Simulation summary

DFT-r2SCAN run on TaPd [P4/nmm] finished: heat capacity at 50 K and constant volume = 17.2 J/(mol K), heat capacity at 100 K and constant volume = 36.0 J/(mol K), heat capacity at 200 K and constant volume = 45.8 J/(mol K), heat capacity at 298 K and constant volume = 48.0 J/(mol K), heat capacity at 600 K and constant volume = 49.4 J/(mol K), heat capacity at 1000 K and constant volume = 49.8 J/(mol K)
DFT-r2SCAN run on BaSr5Au3 [P2/m] finished: E_above_hull = 3 meV/atom, energy of cohesion = 2.95 eV atom⁻¹, density of states at the Fermi level = 0.57 per eV per atom, Sommerfeld constant without mass enhancement = 12.15 mJ/(mol K²), theoretical density = 5.02 g/cm³, E_form (SOC) = -0.583 eV atom⁻¹
DFT-r2SCAN run on Mg3Ga13 [Amm2] finished: E_above_hull = 110 meV/atom, energy of cohesion = 2.61 eV atom⁻¹, density of states at the Fermi level = 0.38 per eV per atom, Sommerfeld constant without mass enhancement = 14.1 mJ/(mol K²), theoretical density = 5.65 g/cm³
PBEsol+DMFT run on Y2NiZn [Fm-3m] finished: electronic specific heat coefficient C_el/T = 5.956 mJ/(mol K²)
DFT-r2SCAN run on ScZn2 [P63/mmc] finished: heat capacity at 50 K and constant volume = 21.9 J/(mol K), heat capacity at 100 K and constant volume = 51.0 J/(mol K), heat capacity at 200 K and constant volume = 67.5 J/(mol K), heat capacity at 298 K and constant volume = 71.4 J/(mol K), heat capacity at 600 K and constant volume = 73.8 J/(mol K), heat capacity at 1000 K and constant volume = 74.4 J/(mol K)
PBEsol+DMFT run on LaTi2CoIr [Cmcm] finished: electronic specific heat coefficient C_el/T = 13.950 mJ/(mol K²)
DFT-r2SCAN run on ZnPdScO4 [C2/c] finished: heat capacity at 50 K and constant volume = 17.5 J/(mol K), heat capacity at 100 K and constant volume = 52.5 J/(mol K), heat capacity at 200 K and constant volume = 108.5 J/(mol K), heat capacity at 298 K and constant volume = 136.5 J/(mol K), heat capacity at 600 K and constant volume = 163.8 J/(mol K), heat capacity at 1000 K and constant volume = 170.1 J/(mol K)
DFT-r2SCAN run on Pt5Ga2 [Pnma] finished: E_above_hull = 20 meV/atom, energy of cohesion = 5.37 eV atom⁻¹, density of states at the Fermi level = 0.43 per eV per atom, Sommerfeld constant without mass enhancement = 7.00 mJ/(mol K²), theoretical density = 17.65 g/cm³, E_form (SOC) = -0.467 eV atom⁻¹
DFT-r2SCAN run on ScRhCuGa [F-43m] finished: E_above_hull = 107 meV/atom, energy of cohesion = 4.67 eV atom⁻¹, density of states at the Fermi level = 0.53 per eV per atom, Sommerfeld constant without mass enhancement = 5.00 mJ/(mol K²), theoretical density = 7.88 g/cm³
PBEsol+DMFT run on Tb6FeBi2 [P-62m] finished: electronic specific heat coefficient C_el/T = 26.415 mJ/(mol K²)
PBEsol+DMFT run on FeIr2 [C2/m] (remark: not the ground state) finished: electronic specific heat coefficient C_el/T = 17.736 mJ/(mol K²)
DFT-PBEsol run on WNi2 [Immm] finished: lowest zone-center optical phonon frequency (negative if imaginary) = 144.3 cm^-1, average linear thermal expansion coefficient at 300 K = 7.533 ×10⁻⁶ K⁻¹, average Grüneisen parameter at 300 K = 1.927, heat capacity C_p at 300 K = 71.76 J/(mol K), entropy at 298.15 K = 90.15 J/(mol K)
PET-MAD, harmonic, at constant volume, on a structure that the potential relaxed and DFT didn't run on BiAlSe2F4 [P1] finished: harmonic phonon heat capacity at 298 K calculated with a machine-learned potential = 169.6 J/(mol K)
DFT-r2SCAN run on Ti5Sn3P [P63/mcm] finished: E_above_hull = 0.0 meV/atom, energy of cohesion = 4.73 eV atom⁻¹, density of states at the Fermi level = 0.56 per eV per atom, Sommerfeld constant without mass enhancement = 11.97 mJ/(mol K²), theoretical density = 6.50 g/cm³, E_form (SOC) = -0.666 eV atom⁻¹
DFT-r2SCAN run on TaFeAs [Pnma] finished: E_above_hull = 160 meV/atom, density of states at the Fermi level = 0.54 per eV per atom, Sommerfeld constant without mass enhancement = 3.84 mJ/(mol K²), theoretical density = 12.39 g/cm³, E_form (SOC) = -0.262 eV atom⁻¹
DFT-r2SCAN run on Ca4Cr7Al51 [P-3m1] finished: E_above_hull = 16 meV/atom, energy of cohesion = 3.63 eV atom⁻¹, density of states at the Fermi level = 0.34 per eV per atom, Sommerfeld constant without mass enhancement = 49.0 mJ/(mol K²), theoretical density = 3.07 g/cm³
DFT-r2SCAN run on Sc5Mg4Zn2 [Pbam] finished: E_above_hull = 22 meV/atom, energy of cohesion = 2.87 eV atom⁻¹, density of states at the Fermi level = 0.87 per eV per atom, Sommerfeld constant without mass enhancement = 22.4 mJ/(mol K²), theoretical density = 3.16 g/cm³
PBEsol+DMFT run on Al2Co7Ni [P3m1], at 20 gigapascals finished: electronic specific heat coefficient C_el/T = 104.1 mJ/(mol K²)
DFT-r2SCAN run on Ti4Ta2Sn3C3 [C2/c] finished: E_above_hull = 26 meV/atom, energy of cohesion = 6.29 eV atom⁻¹, density of states at the Fermi level = 0.49 per eV per atom, Sommerfeld constant without mass enhancement = 13.8 mJ/(mol K²), theoretical density = 8.69 g/cm³, E_form (SOC) = -0.681 eV atom⁻¹
DFT-r2SCAN run on CaAu4Ga2Al [R-3m] finished: E_above_hull = 85 meV/atom, energy of cohesion = 3.57 eV atom⁻¹, density of states at the Fermi level = 0.29 per eV per atom, Sommerfeld constant without mass enhancement = 5.36 mJ/(mol K²), theoretical density = 10.76 g/cm³, E_form (SOC) = -0.448 eV atom⁻¹
PBEsol+DMFT run on V3Al [P4/mmm], -2.4% biaxial strain in the (100) plane finished: electronic specific heat coefficient C_el/T = 9.096 mJ/(mol K²)
DFT-r2SCAN run on NiPt14Sb [Cmmm] finished: E_above_hull = 34 meV/atom, energy of cohesion = 5.48 eV atom⁻¹, density of states at the Fermi level = 0.84 per eV per atom, Sommerfeld constant without mass enhancement = 31.8 mJ/(mol K²), theoretical density = 19.46 g/cm³, E_form (SOC) = -0.037 eV atom⁻¹
PET-OMat, harmonic, on a structure that the potential relaxed and DFT didn't run on Fe3Ru3Ag [Pmm2] finished: edge ratio ν_high/ν_low of the lowest-lying vibrational band gap predicted by an ML potential (1 for a gapless spectrum) = 1, MLIP zero-point energy E_ZPE = 34.7 meV/atom, vibrational entropy at 298 K from a machine-learning potential = 211.4 J/(mol K)
DFT-r2SCAN run on CaGa4O7 [Pmn21] finished: phonon entropy at 50 K = 26 J/(mol K), phonon entropy at 100 K = 78 J/(mol K), phonon entropy at 200 K = 175 J/(mol K), phonon entropy at 298 K = 256 J/(mol K), phonon entropy at 600 K = 433 J/(mol K), phonon entropy at 1000 K = 577 J/(mol K)
DFT-PBEsol run on LaSc2In2N5 [C2/m] finished: lowest zone-center optical phonon frequency (negative if imaginary) = 94.05 cm^-1, average linear thermal expansion coefficient at 300 K = 11.18 ×10⁻⁶ K⁻¹, average Grüneisen parameter at 300 K = 2.027, heat capacity C_p at 300 K = 211.6 J/(mol K), entropy at 298.15 K = 231.8 J/(mol K)
r²SCAN+U run on Ni2GeO4 [Fd-3m] finished: heat capacity at 50 K and constant volume = 10.5 J/(mol K), heat capacity at 100 K and constant volume = 44.1 J/(mol K), heat capacity at 200 K and constant volume = 99.4 J/(mol K), heat capacity at 298 K and constant volume = 129.5 J/(mol K), heat capacity at 600 K and constant volume = 160.3 J/(mol K), heat capacity at 1000 K and constant volume = 169.4 J/(mol K)
DFT-r2SCAN run on TaVMn2 [Pmma] finished: E_above_hull = 84 meV/atom, energy of cohesion = 4.87 eV atom⁻¹, density of states at the Fermi level = 0.51 per eV per atom, Sommerfeld constant without mass enhancement = 4.80 mJ/(mol K²), theoretical density = 10.51 g/cm³, E_form (SOC) = -0.101 eV atom⁻¹
DFT-r2SCAN run on CuGe13Si17P [Pm] finished: E_above_hull = 58 meV/atom, energy of cohesion = 4.24 eV atom⁻¹, density of states at the Fermi level = 0.09 per eV per atom, Sommerfeld constant without mass enhancement = 6.7 mJ/(mol K²), theoretical density = 3.76 g/cm³
DFT-r2SCAN run on Mg2TaAl5 [I4/mmm] finished: E_above_hull = 96 meV/atom, energy of cohesion = 3.76 eV atom⁻¹, density of states at the Fermi level = 0.40 per eV per atom, Sommerfeld constant without mass enhancement = 7.52 mJ/(mol K²), theoretical density = 4.45 g/cm³, E_form (SOC) = -0.095 eV atom⁻¹
DFT-r2SCAN run on Ni6AlB2 [Immm] finished: E_above_hull = 68 meV/atom, energy of cohesion = 5.21 eV atom⁻¹, density of states at the Fermi level = 0.41 per eV per atom, Sommerfeld constant without mass enhancement = 8.73 mJ/(mol K²), theoretical density = 7.75 g/cm³
PBEsol+DMFT run on MoWO3 [R3c] finished: electronic specific heat coefficient C_el/T = 0.825 mJ/(mol K²)
PBEsol+DMFT run on NiSe2 [P-3m1] finished: electronic specific heat coefficient C_el/T = 3.516 mJ/(mol K²) [expt.: NiSe2 (Pa-3): Sommerfeld coefficient = 8.49 mJ/(mol K²) (by heat capacity)]